Computed values

formula & symmetry & system & method & result & measured \\
\hline
4H-silver & - & substitutional gallium impurity (GaAg) (site 2 of 2), doped with 25% gallium & r²SCAN & unit-cell parameter a 2.931 Å; c-axis lattice parameter 9.157 Å; ⟨dNN⟩ (dopant site, 12-fold coordination) 2.858 Å; relative change in mean atomic volume -1.624 % & - \\
cesium yttrium zinc selenide (CsYZnSe₃) & Cmcm & - & vdW-DF2 & unit-cell parameter a 4.302 Å; cell parameter along the b axis 16.281 Å; c-axis lattice parameter 11.248 Å & a = 4.141, b = 15.815, c = 10.928 Å (153 K, diffraction, on the paper's own axes) \\
iron cobalt copper boride (Fe₂CoCuB₄) & Imm2 & -0.8% uniaxial strain parallel to [100] & GGA-PBEsol & unit-cell parameter a 2.875 Å; cell parameter along the b axis 2.985 Å; c-axis lattice parameter 14.61 Å; theoretical density 7.348 g/cm^3; mean NN distance 1.939 Å; minimum first-shell coordination distance d_min of Fe 2.000 Å & - \\
BaSm2Ti4O12 & Pm & - & r2SCANh & unit-cell parameter a 12.152 Å; cell parameter along the b axis 7.601 Å; c-axis lattice parameter 22.429 Å; interaxial angle β 90.39 degrees & - \\
ZrTaMo2S8 & Pmm2 & - & r2SCAN+D3(BJ) & unit-cell parameter a 3.295 Å; cell parameter along the b axis 12.22 Å; c-axis lattice parameter 5.759 Å & - \\
Ca-Ir-Sn compound CaIrSn & P31m & arsenic at the tin position (AsSn), site fraction 1/9 & r²SCAN & unit-cell parameter a 7.171 Å; c-axis lattice parameter 4.277 Å; ⟨dNN⟩ (dopant site, 12-fold coordination) 3.045 Å; relative change in mean atomic volume -1.424 % & - \\
B1 magnesium sulfide & - & - & r²SCAN & unit-cell parameter a 5.208 Å & a = 5.2 Å (cubic, 298 K) \\